Calculated properties

We ran DFT (r2SCAN) on Rh3ZnC [Pm-3m] and found that its E_hull is 79 meV/atom, its atomization energy per atom is 5.18 eV per atom, its density of states at the Fermi level is 0.69 per eV per atom, its band-structure Sommerfeld coefficient γ_band is 8.10 mJ/(mol K²) and its density ρ is 10.01 g/cm3. When V5B2Sb [I4/mcm] is calculated with DFT (r2SCAN), the E_hull is 93 meV/atom, the atomization energy per atom is 5.29 eV per atom, the density of states at the Fermi level is 0.41 per eV per atom, the band-structure Sommerfeld coefficient γ_band is 7.76 mJ/(mol K²), the density ρ is 6.72 g/cm3 and the formation energy with SOC is -0.508 eV per atom. We ran DFT (r2SCAN) on LaLuO2 [R-3m] and found that its E_hull is 65 meV/atom, its atomization energy per atom is 6.61 eV per atom, its density of states at the Fermi level is 0.16 per eV per atom, its band-structure Sommerfeld coefficient γ_band is 1.52 mJ/(mol K²) and its density ρ is 9.54 g/cm3. We ran r2SCAN+rVV10 on Sr2YGeSe5 [Cmc21] and found that its E_hull is 44 meV/atom, its atomization energy per atom is 4.60 eV per atom, its density of states at the Fermi level is 0.04 per eV per atom, its band-structure Sommerfeld coefficient γ_band is 0.99 mJ/(mol K²) and its density ρ is 4.97 g/cm3. We ran DFT (r2SCAN) on PdTi3Se6 [R-3] and found that its E_hull is 9 meV/atom, its atomization energy per atom is 4.50 eV per atom, its density of states at the Fermi level is 0.32 per eV per atom, its band-structure Sommerfeld coefficient γ_band is 7.5 mJ/(mol K²) and its density ρ is 5.80 g/cm3. When CaMo2Ge2C [P4/mmm] is calculated with DFT (r2SCAN), the E_hull is 79 meV/atom, the atomization energy per atom is 5.07 eV per atom, the density of states at the Fermi level is 0.44 per eV per atom, the band-structure Sommerfeld coefficient γ_band is 6.18 mJ/(mol K²) and the density ρ is 6.49 g/cm3. When Ba2AgS2I2 [I4/mmm] is calculated with r2SCAN+rVV10, the E_hull is 0.0 meV/atom, the atomization energy per atom is 4.06 eV per atom, the density of states at the Fermi level is 0.11 per eV per atom, the band-structure Sommerfeld coefficient γ_band is 1.82 mJ/(mol K²), the density ρ is 5.27 g/cm3 and the formation energy with SOC is -1.673 eV per atom. When Sr2Pd3Sn4Ge [P-4m2] is calculated with DFT (r2SCAN), the E_hull is 45 meV/atom, the atomization energy per atom is 3.91 eV per atom, the density of states at the Fermi level is 0.38 per eV per atom, the band-structure Sommerfeld coefficient γ_band is 8.9 mJ/(mol K²), the density ρ is 7.28 g/cm3 and the formation energy with SOC is -0.626 eV per atom. We ran r2SCAN+rVV10 on ThBiSb [P4/nmm] and found that its E_hull is 0.0 meV/atom, its atomization energy per atom is 4.74 eV per atom, its density of states at the Fermi level is 0.32 per eV per atom, its band-structure Sommerfeld coefficient γ_band is 2.25 mJ/(mol K²), its density ρ is 10.14 g/cm3 and its formation energy with SOC is -0.836 eV per atom. We ran DFT (r2SCAN) on ScHfGe [P4/nmm] and found that its E_hull is 79 meV/atom, its atomization energy per atom is 5.45 eV per atom, its density of states at the Fermi level is 0.55 per eV per atom, its band-structure Sommerfeld coefficient γ_band is 3.87 mJ/(mol K²), its density ρ is 8.01 g/cm3 and its formation energy with SOC is -0.697 eV per atom. We ran DFT (r2SCAN) on Ca2Ir3PtGe4 [P-4m2] and found that its E_hull is 58 meV/atom, its atomization energy per atom is 5.38 eV per atom, its density of states at the Fermi level is 0.54 per eV per atom, its band-structure Sommerfeld coefficient γ_band is 12.7 mJ/(mol K²), its density ρ is 10.5 g/cm3 and its formation energy with SOC is -0.694 eV per atom. When CuMnCrS4 [Imma] is calculated with DFT (r2SCAN), the E_hull is 0.0 meV/atom, the atomization energy per atom is 4.07 eV per atom, the density of states at the Fermi level is 0.19 per eV per atom, the band-structure Sommerfeld coefficient γ_band is 3.22 mJ/(mol K²) and the density ρ is 4.16 g/cm3. When BaCaZn2Si2 [P-3m1] is calculated with DFT (r2SCAN), the E_hull is 1 meV/atom, the atomization energy per atom is 3.23 eV per atom, the density of states at the Fermi level is 0.19 per eV per atom, the band-structure Sommerfeld coefficient γ_band is 2.76 mJ/(mol K²) and the density ρ is 4.25 g/cm3. We ran DFT (r2SCAN) on WRu5Ga4 [P4/mmm] and found that its E_hull is 48 meV/atom, its atomization energy per atom is 5.37 eV per atom, its density of states at the Fermi level is 0.77 per eV per atom, its band-structure Sommerfeld coefficient γ_band is 18.2 mJ/(mol K²), its density ρ is 11.68 g/cm3 and its formation energy with SOC is -0.284 eV per atom. When Ba4In2O [I41/amd] is calculated with DFT (r2SCAN), the E_hull is 10 meV/atom, the atomization energy per atom is 3.41 eV per atom, the density of states at the Fermi level is 0.07 per eV per atom, the band-structure Sommerfeld coefficient γ_band is 1.26 mJ/(mol K²) and the density ρ is 5.64 g/cm3. When Tb2Co3Ga9 [Cmcm] is calculated with DFT (r2SCAN), the E_hull is 0.0 meV/atom, the density of states at the Fermi level is 0.36 per eV per atom, the band-structure Sommerfeld coefficient γ_band is 11.9 mJ/(mol K²) and the density ρ is 8.64 g/cm3. We ran DFT (r2SCAN) on Th2RuPt3Si4 [P-4m2] and found that its E_hull is 0.0 meV/atom, its atomization energy per atom is 6.55 eV per atom, its density of states at the Fermi level is 0.29 per eV per atom, its band-structure Sommerfeld coefficient γ_band is 6.9 mJ/(mol K²), its density ρ is 11.9 g/cm3 and its formation energy with SOC is -1.160 eV per atom. When HfPtGa2 [Cmcm] is calculated with DFT (r2SCAN), the E_hull is 40 meV/atom, the atomization energy per atom is 5.20 eV per atom, the density of states at the Fermi level is 0.30 per eV per atom, the band-structure Sommerfeld coefficient γ_band is 2.88 mJ/(mol K²), the density ρ is 12.86 g/cm3 and the formation energy with SOC is -0.760 eV per atom. Experiment gives ZrH2 (I4/mmm) a cohesive energy of 4.19 eV per atom and a density of 5.74 g/cm³. We ran DFT (r2SCAN) on tetragonal zirconium dihydride (ZrH2) and found that its E_hull is 0.0 meV/atom, its atomization energy per atom is 4.09 eV per atom, its density of states at the Fermi level is 0.18 per eV per atom, its band-structure Sommerfeld coefficient γ_band is 1.29 mJ/(mol K²) and its density ρ is 5.64 g/cm3. We ran DFT (r2SCAN) on YPt4In4 [P63/mmc] and found that its E_hull is 0.0 meV/atom, its atomization energy per atom is 4.87 eV per atom, its density of states at the Fermi level is 0.37 per eV per atom, its band-structure Sommerfeld coefficient γ_band is 7.83 mJ/(mol K²), its density ρ is 12.17 g/cm3 and its formation energy with SOC is -0.795 eV per atom. We ran DFT (r2SCAN) on Hf2V4Al3C3 [C2/c] and found that its E_hull is 0.0 meV/atom, its atomization energy per atom is 6.12 eV per atom, its density of states at the Fermi level is 0.50 per eV per atom, its band-structure Sommerfeld coefficient γ_band is 14.2 mJ/(mol K²), its density ρ is 7.21 g/cm3 and its formation energy with SOC is -0.696 eV per atom. When La3Pd2Ga9 [Immm] is calculated with DFT (r2SCAN), the E_hull is 57 meV/atom, the atomization energy per atom is 3.97 eV per atom, the density of states at the Fermi level is 0.28 per eV per atom, the band-structure Sommerfeld coefficient γ_band is 9.1 mJ/(mol K²) and the density ρ is 7.56 g/cm3. When Sr2Pt2ZnAl [Ibam] is calculated with DFT (r2SCAN), the E_hull is 14 meV/atom, the atomization energy per atom is 4.18 eV per atom, the density of states at the Fermi level is 0.44 per eV per atom, the band-structure Sommerfeld coefficient γ_band is 6.24 mJ/(mol K²), the density ρ is 7.86 g/cm3 and the formation energy with SOC is -0.827 eV per atom. In experiments on CaRuO3 (Pnma), the Sommerfeld coefficient is 73 mJ/(mol K²) (from the specific heat). When CaRuO3 [I4/mcm] is calculated with DFT (r2SCAN), the E_hull is 53 meV/atom, the atomization energy per atom is 5.40 eV per atom, the density of states at the Fermi level is 0.26 per eV per atom, the band-structure Sommerfeld coefficient γ_band is 3.05 mJ/(mol K²) and the density ρ is 5.50 g/cm3.